When a sheet of NiSe2 in P-3m1 (5 layers) is calculated with PBEsol+DMFT, the electronic heat capacity coefficient γ is 3.783 mJ/(mol K²). We ran PBEsol+DMFT on Nb₂WSi₆ in C222, orthorhombic and found that its electronic heat capacity coefficient γ is 6.831 mJ/(mol K²). We ran PBEsol+DMFT on TiCo₆Si₅ in Cmmm, orthorhombic and found that its electronic heat capacity coefficient γ is 42.62 mJ/(mol K²). We ran PBEsol+DMFT on NiCu₃Al₂ in P3̄m1, trigonal and found that its electronic heat capacity coefficient γ is 10.656 mJ/(mol K²). When Co₂Pt₃Ni₂ in I4mm, tetragonal (-1.2% uniaxial strain along [110]) is calculated with PBEsol+DMFT, the electronic heat capacity coefficient γ is 126.14 mJ/(mol K²). When Co₇Ge in Fm3̄m, cubic is calculated with PBEsol+DMFT, the electronic heat capacity coefficient γ is 96.08 mJ/(mol K²). We ran PBEsol+DMFT on V₆WGe in Pm3̄, cubic and found that its electronic heat capacity coefficient γ is 16.752 mJ/(mol K²). We ran PBEsol+DMFT on Ni5Si in Cmmm and found that its electronic heat capacity coefficient γ is 26.040 mJ/(mol K²). When Rh₈Co in I4/mmm, tetragonal (at 4 GPa) is calculated with PBEsol+DMFT, the electronic heat capacity coefficient γ is 42.219 mJ/(mol K²). We ran PBEsol+DMFT on PtTiTe₃S in P3m1, trigonal (on the lattice of PtPdTe3S) and found that its electronic heat capacity coefficient γ is 16.380 mJ/(mol K²). We ran PBEsol+DMFT on TiRh₂In in P4/mmm, tetragonal and found that its electronic heat capacity coefficient γ is 6.440 mJ/(mol K²). When ordered Mo₀.₂₅W₀.₇₅ in Immm, orthorhombic is calculated with PBEsol+DMFT, the electronic heat capacity coefficient γ is 1.145 mJ/(mol K²). We ran PBEsol+DMFT on VSnSe₃Te in Cm, monoclinic and found that its electronic heat capacity coefficient γ is 17.790 mJ/(mol K²). When V2Ir3Ga in P4/mmm is calculated with PBEsol+DMFT, the electronic heat capacity coefficient γ is 13.836 mJ/(mol K²). When MnP-type VS (+0.75% shear strain between [001] and [100]) is calculated with PBEsol+DMFT, the electronic heat capacity coefficient γ is 7.016 mJ/(mol K²). When Sc₃Ni₆Zn₂In in Immm, orthorhombic is calculated with PBEsol+DMFT, the electronic heat capacity coefficient γ is 22.44 mJ/(mol K²). When NiPtSi₂ in Pmn2₁, orthorhombic is calculated with PBEsol+DMFT, the electronic heat capacity coefficient γ is 2.684 mJ/(mol K²). When Zr₄HfTaMo₂C₈ in C2/m, monoclinic is calculated with PBEsol+DMFT, the electronic heat capacity coefficient γ is 13.28 mJ/(mol K²). When Ni₄CuSe₈ in F4̄3m, cubic is calculated with PBEsol+DMFT, the electronic heat capacity coefficient γ is 22.06 mJ/(mol K²). When 1T-PdS2 in P-3m1 is calculated with PBEsol+DMFT, the electronic heat capacity coefficient γ is 2.619 mJ/(mol K²). In the lab, V3Ge (Pm-3n) shows a Sommerfeld coefficient of 32.32 mJ/(mol K²) (by relaxation calorimetry, on a polycrystal). We ran PBEsol+DMFT on A15 V3Ge in Pm-3n and found that its electronic heat capacity coefficient γ is 24.120 mJ/(mol K²). When Ru₂Co₁₁NiZn₂ in I4/mmm, tetragonal (+2% biaxial strain in the (001) plane) is calculated with PBEsol+DMFT, the electronic heat capacity coefficient γ is 215.7 mJ/(mol K²). We ran PBEsol+DMFT on Ta₂MoSe₄Te₂ in P3m1, trigonal (+3% biaxial strain in the (0001) plane) and found that its electronic heat capacity coefficient γ is 16.155 mJ/(mol K²). When Mg₂RhIn₃ in R3̄m, rhombohedral is calculated with PBEsol+DMFT, the electronic heat capacity coefficient γ is 4.494 mJ/(mol K²). We ran PBEsol+DMFT on Ti₂TaB₆ in P6/mmm, hexagonal and found that its electronic heat capacity coefficient γ is 5.040 mJ/(mol K²). We ran PBEsol+DMFT on tetragonal SrCuO₂ (+1.6% biaxial strain in the (001) plane, other dimensions held) and found that its electronic heat capacity coefficient γ is 2.668 mJ/(mol K²). We ran PBEsol+DMFT on Ru₂Co₂PtNi in P4/mmm, tetragonal and found that its electronic heat capacity coefficient γ is 125.04 mJ/(mol K²). When Y2PdCu3Ga4 in P-4m2 is calculated with PBEsol+DMFT, the electronic heat capacity coefficient γ is 11.68 mJ/(mol K²). When ordered CoGa₀.₅Al₀.₅ in Fm3̄m, cubic is calculated with PBEsol+DMFT, the electronic heat capacity coefficient γ is 2.676 mJ/(mol K²). We ran PBEsol+DMFT on W₂CoPt in Pmmm, orthorhombic and found that its electronic heat capacity coefficient γ is 12.708 mJ/(mol K²). When the CrFe₂Al(110) surface in P4/mmm, tetragonal (3.9 Å film) is calculated with PBEsol+DMFT, the electronic heat capacity coefficient γ is 38.276 mJ/(mol K²). We ran PBEsol+DMFT on LuCoSi in P4/nmm and found that its electronic heat capacity coefficient γ is 6.126 mJ/(mol K²).